Simulation summary

1. CoCrMnO₄ in Imma, No. 74: r²SCAN+U largest spin moment within a sphere 3.96 μB, best other order less best altermagnet -4.3 meV per magnetic atom
2. Ga₄NiRh₂Sr in R-3m, No. 166: r2SCAN meta-GGA unscreened plasma energy of free electrons 4.38 eV, least unscreened plasma energy over polarisations 1.75 eV, lowest plasmon 13.81 eV, plasmonic quality −ε1/ε2 at 633 nm 0.57, sunlight absorbed by an opaque piece 41 %, daylight through a 10 nm film 38 %
3. C₉H₁₄CdKN₃O₁₀ in P-1, No. 2: r²SCAN+rVV10 energy above hull 97 meV/atom, cohesive energy 4.67 eV/atom, density 2.21 g/cm³
4. NiPt₃Zn in C2/m, No. 12: r2SCAN meta-GGA electrons per atom (filled shells, Ni 3d) 8.8, band centre from the Fermi level (filled shells, Ni 3d) -1.92 eV, electrons per atom (filled shells, Pt 5d) 9.1, band centre from the Fermi level (filled shells, Pt 5d) -3.42 eV, electrons per atom (filled shells, Zn 3d) 10, band centre from the Fermi level (filled shells, Zn 3d) -7.34 eV
5. BePb4SSe4 in I4/m: r2SCAN meta-GGA calculated smallest direct gap 1.325 eV
6. CsOsP₂Rh in I-4m2, No. 119: r2SCAN meta-GGA resistivity times mean free path along worst axis 265 ×10⁻¹⁶ Ω m²
7. AlSnZn in P4/nmm, No. 129: r2SCAN meta-GGA reflectance (450 nm) 87 %, reflectance (550 nm) 87 %, reflectance (633 nm) 86 %, reflectance (650 nm) 86 %
8. Pt2Al3 in P-3m1: optB88-vdW formation energy -1.0 eV per atom [experiment: formation enthalpy -0.9846 eV/atom (quoted from the de Boer and Pretorius compilations)]
9. MnO₈P₂ in C2/c, No. 15, temperature: 300 K: r²SCAN+U cubic forces at classical thermal displacements percent of harmonic 13, four phonon percent of heat carrying phonons scattering 14, tunnelling percent of conductivity 5
10. Cu₃TaTe₄(110)/CuGaTe₂(110) interface: r²SCAN+rVV10 work of separation 0.566 J/m², shortest distance across 2.49 Å
11. As₃BaHfZn in P2₁/m, No. 11: r²SCAN+rVV10 states at Fermi level with spin-orbit coupling 0.38 per eV per atom
12. Au2SnO3 in P212121: HSE06 hybrid DFT calculated band gap 1.3 eV
13. Ge₂La₇Pt₂ in Imm2, No. 44: r2SCAN meta-GGA electrons per atom (filled shells, La 5d) 2.1, band centre from the Fermi level (filled shells, La 5d) -1.77 eV, electrons per atom (filled shells, La 4f) 0.2, band centre from the Fermi level (filled shells, La 4f) -1.62 eV, electrons per atom (filled shells, Pt 5d) 8.9, band centre from the Fermi level (filled shells, Pt 5d) -3.57 eV
14. GaMnSc in Imma, No. 74: r2SCAN meta-GGA shear modulus 62.0 GPa, Young's modulus 149 GPa, Poisson ratio 0.20, density 5.48 g/cm³, hydrostatic bulk modulus 82.7 GPa, universal anisotropy index 0.02
15. Cs2NaCrF6 in R-3m, at 300 K: r²SCAN+U lattice thermal conductivity within one 100 nm grain (a) 1.1 W/(m K), lattice thermal conductivity within one 100 nm grain (b) 1.1 W/(m K), lattice thermal conductivity within one 100 nm grain (c) 0.93 W/(m K)
16. a-Zr–Al–O (18.2 at.% Zr, 18.2 at.% Al and 63.6 at.% O), lanthanum-for-zirconium substitution: HSE06 hybrid DFT (remark: this method missed its lab check; a learned potential made the glass; only 3 of 6 sites gave a value) standard deviation over sites of the vertical level above valence band (charge 0 to -1) 0.21 eV
17. La2Ti2SiO9 in C2/m: r2SCAN meta-GGA density 5.18 g/cm³
18. TaClF8 in Pcca: r²SCAN+rVV10 energy above hull 0.0 meV/atom, cohesive energy 4.07 eV/atom, density 4.25 g/cm³, formation energy with spin-orbit coupling -2.393 eV/atom
19. GaInSTe in R3m, No. 160, two-dimensional (2D) nanosheet, 2 ML: rVV10 cleavage energy 0.4 J/m²
20. Al₂Br₈Ni in C2/c, No. 15: HSE06 hybrid DFT calculated least direct gap 3.57 eV
21. CdCu₂SSe₃Sn in Cm, No. 8: r²SCAN with spin–orbit coupling (remark: The undoped crystal's own electrons and holes change the coefficient by 10 μV/K or more up to 10¹⁹ per cm³ at 300 K, up to 10²⁰ at 600 K and up to 10²⁰ at 900 K, and the second set's often at heavier doping and lower temperature too. Those values, of which some even have their sign reversed, hang on the gap, and on giving electrons and holes the same relaxation time. r2SCAN usually makes a gap too narrow. HSE06 gives these bands a gap of 0.71 eV) undoped Seebeck coefficient with scattering by density of states (300 K) -81 μV/K, undoped Seebeck coefficient with scattering by density of states (600 K) -47 μV/K, undoped Seebeck coefficient with scattering by density of states (900 K) -37 μV/K
22. Be(0001) on Zr-ended Zr2SnC(0001) (211 MAX structure): r²SCAN+rVV10 spacing 2.40 Å
23. GaLaSiY in Amm2, No. 38: r2SCAN meta-GGA permittivity at 633 nm (ε1) 7.7, permittivity at 633 nm (ε2) 18
24. trigallium heptachloride (Ga₃Cl₇) in Pna2₁, No. 33: r²SCAN+rVV10 density 2.88 g/cm³, energy above competing phases 14 meV/atom, cohesive energy 3.12 eV/atom [experiment: density 2.74 g/cm³]